Q: What does PET-OMAD-S (machine-learned potential) give for V5Si in No. 65?
A: The volume is 13 Å³/atom.

Q: What does DFT-r2SCAN give for Ni8IrPt2 in P-1?
A: The formation energy is 0.0 eV/atom.

Q: What does PET-OMAD-S (machine-learned potential) give for Na2CdTe2 in No. 156?
A: The lowest optical phonon at the zone centre (negative if imaginary) is 51.06 cm⁻¹.

Task: estimate the r2SCAN, from the Fermi surface result for Hf2Pd3Hg in No. 99.
Answer: mean plasma frequency 3.59 eV

Q: What does DFT-r2SCAN give for Ca2IrGa12 in No. 123?
A: The states at Fermi level with spin-orbit coupling is 0.29 per eV per atom.

Q: What does DFT-r2SCAN give for Sr2Ag4Zn3In in No. 115?
A: The mean Bader basin volume (Sr) is 20.1 Å³, the mean Bader basin volume (Ag) is 25.4 Å³, the mean Bader basin volume (Zn) is 19.4 Å³ and the mean Bader basin volume (In) is 25.1 Å³.

Task: estimate the r2SCAN+U result for MnTiO3 (manganese metatitanate) in No. 63.
Answer: formation energy -2.8 eV/atom
In the lab, MnTiO3 (hexagonal, R-3) shows a formation enthalpy of -1359 kJ/mol (298 K).

Task: estimate the r2SCAN with HSE06 band edges result for an Al interstitial (Al_i) in chalcopyrite GaAlP2.
Answer: transition level above valence band (+1/0) 2.24 eV and transition level below conduction band (+1/0) 0.05 eV

Q: What does DFT-r2SCAN give for BaSb2B4O12 in No. 15?
A: The highest phonon frequency is 1469 cm-1, the highest longitudinal phonon frequency at gamma is 1463 cm-1, the mean phonon frequency is 551 cm-1, the Debye temperature of the mean phonon frequency is 1057 K, the widest phonon gap is 167 cm-1 and the zero point energy is 102.5 meV/atom.

Task: estimate the DFT-r2SCAN result for YMn4B in No. 191.
Answer: unscreened plasma energy of free electrons 2.48 eV, least unscreened plasma energy over polarisations 1.32 eV, lowest plasmon 14.45 eV, sunlight absorbed by an opaque piece 46 %, daylight through a 10 nm film 26 % and width of hyperbolic range 0.00 eV

Q: What does PET-OMAD-S (machine-learned potential) give for KAgSe in No. 129 (+5.4% shear strain between [001] and [110])?
A: The energy relative to the unstrained cell is 2.948 meV/atom and the shear stress is 0.694 GPa.

Task: estimate the DFT-r2SCAN result for Cr2S3 (chromic sulfide) in No. 167.
Answer: Curie temperature 242 K, mean field temperature 315 K, Curie Weiss temperature 315 K, magnon bandwidth 98 meV, spin wave stiffness 119 meV Å² and exchange stiffness 3.3 pJ/m
When Cr2S3 (R-3) is measured, the Curie temperature is 120 K (roughly). When Cr2S3 (trigonal, R-3) is measured, the Curie-Weiss temperature is -585 K (Curie-Weiss fit above 300 K).